Computed values

[r2SCAN+rVV10 shifted to the HSE06 gap] BaAg2SiTe2Se2 [No. 5]: theoretical onset energy in excess of the band gap Eg = 1.33 eV, threshold energy for direct absorption of 10 per micrometer = 2.78 eV, 589 nm absorption coefficient due to k-conserving transitions = 1.0 per μm, maximum theoretical PV efficiency for a 0.5-micrometer-thick absorber (direct absorption only) = 9.5 %
[r²SCAN] NiPt6Al [No. 69]: G = 59.4 GPa, modulus of elasticity in tension = 165 GPa, transverse contraction ratio = 0.39, volumetric mass density = 17.9 g/cm3, bulk modulus B = 243 GPa, universal elastic anisotropy index = 4.2
[r²SCAN] Co5Ni3 [No. 65]: E_f = 0.00 eV/atom
[r²SCAN] Y2Mg5 [No. 72]: reflection dip wavelength λ_dip = 390 nm, reflectivity at the dip = 48 %
[MS2] rock-salt MgO: lattice constant a = 4.196 angstrom; vs measured: a = 4.21 Å (rock-salt, 298 K)
[r²SCAN] (121) LiZnTiVN4 surface [No. 82] (remark: may be polar): specific surface energy = 1.88 J m-2
[r²SCAN] Pt2PdGa [Fmmm]: B0 = 209 GPa
[r2SCAN+D3(BJ)] In2S2Se [No. 109]: mean atomic volume = 30.2 Å³ per atom
[r²SCAN] NiGe2 [No. 225]: E_f = -0.11 eV/atom
[r²SCAN] CdP2O6 [No. 15]: specific heat cv at 298 K = 0.537 J g⁻¹ K⁻¹
[r2SCAN+U] MnPaNpO6 [No. 15]: spontaneous magnetization = 0.62 T
[PBEsol] 6H-B phase of Ba3NiSb2O9: mean atomic volume = 13.8 Å³ per atom; vs measured: volume 14.15 Å³/atom (diffraction)
[r²SCAN] Sc2ZrAu3 [No. 10]: on-site magnetic moment m_Sc = 0.07 μB, on-site magnetic moment m_Zr = 0.43 μB
[HSE06 + SOC] LaAlTe2 [No. 6]: undoped electrical conductivity normalised by relaxation time τ (third principal axis, 300 K) = 1.1e-05 ×10¹⁸ per Ω m s, undoped electrical conductivity normalised by relaxation time τ (third principal axis, 600 K) = 0.0069 ×10¹⁸ per Ω m s, undoped electrical conductivity normalised by relaxation time τ (third principal axis, 900 K) = 0.079 ×10¹⁸ per Ω m s
[r2SCAN+D4] SiSe [No. 62]: magnetic moment = 0.00 μ_B/atom
[r2SCAN+rVV10] Ag2CuPO4 [P21/c] (remark: the magnetic order is undecided): magnetic moment = 0.11 μ_B/atom